DFT results

At the PBEsol on HSE06 bands + SOC level, RuGa2 (Fddd) (+0.75% (001) biaxial strain) shows an orientation-averaged electron mobility at room temperature of 12.84 cm2/V·s, a mean electron mobility in the plane of strain at room temperature of 10.87 cm2/V·s, a μn (300 K, normal to strain plane) of 16.77 cm2/V·s, a 300 K hole mobility μp, avg. over crystal directions of 639.5 cm2/V·s, a 300 K average hole mobility in the plane of the applied strain of 649.3 cm2/V·s and a hole mobility μh normal to the plane of strain at room temperature of 619.8 cm2/V·s. In experiments on RuGa2 (Fddd), the hole mobility is 129 cm²/(V s) (polycrystal, 95% dense, 1.1e+18 carriers per cm³, 300 K, Hall mobility, Hall effect).
According to PBEsol on HSE06 bands + SOC, Sc2Se2Te (Immm) has an orientation-averaged electron mobility at room temperature of 56.44 cm2/V·s, a mean electron mobility in the plane of strain at room temperature of 63.59 cm2/V·s, a μn (300 K, normal to strain plane) of 42.16 cm2/V·s, a 300 K hole mobility μp, avg. over crystal directions of 202.2 cm2/V·s, a 300 K average hole mobility in the plane of the applied strain of 147.7 cm2/V·s and a hole mobility μh normal to the plane of strain at room temperature of 311.0 cm2/V·s.
At the PBEsol on HSE06 bands + SOC level, ordered Sc0.5In0.5N (R3m) (ε_[0001] = -0.75%, uniaxial) shows an orientation-averaged electron mobility at room temperature of 947.4 cm2/V·s, an electron mobility along the stress direction at room temperature of 720.8 cm2/V·s, a μn (⊥ stress, avg., 300 K) of 1061 cm2/V·s, a 300 K hole mobility μp, avg. over crystal directions of 28.30 cm2/V·s, a hole mobility along the stress direction at room temperature of 5.415 cm2/V·s and a μp (⊥ stress, avg., 300 K) of 39.73 cm2/V·s.